Calculated properties

| formula | symmetry | method | remark | formation energy [eV/atom] | measured |
|---|---|---|---|---|---|
| Al2NP | R-3m | PBEsol | - | -0.5 | - |
| Mn2Al3 | P4_132 | r2SCAN | - | -0.2 | Mn2Al3 (phase not stated): formation enthalpy -15.3 kcal/mol (298 K) |
| Al3N2P | P3m1 | r2SCAN | - | -1.0 | - |
| NiMnF4 | P2 | r2SCAN+U | - | -2.6 | - |
| YCuOSe | P4/nmm | r2SCAN+rVV10 | - | -2.2 | - |
| Rb3CoF6 | P2_1/c | r2SCAN+U | - | -2.7 | - |
| MnNiAs | P-62m | r2SCAN | - | -0.4 | - |
| CsTaO2F2 | P4/mmm | r2SCAN+rVV10 | - | -3.3 | - |
| NaPaN2 | I4_1/amd | r2SCAN | - | -1.4 | - |
| Ca2AsBr | R-3m | HSEsol | - | -1.7 | - |
| ordered NaCd0.5Zn0.5F3 | P2_1/c | r2SCAN | - | -2.7 | - |
| HgPdF6 | R-3m | LDA | - | -1.5 | - |
| LuIn3 | Pm-3m | r2SCAN+rVV10 | doubtful: it includes the strain energy of another functional's geometry | -0.4 | - |
| Lu3O4F | Cmc2_1 | r2SCAN | - | -3.9 | - |
| LaMnO3 | Pnma | r2SCAN | - | -3.0 | formation enthalpy -1425 kJ/mol (298.15 K, experimental standard enthalpy) |
| TlPb2Se2F | P3m1 | r2SCAN+rVV10 | - | -1.0 | - |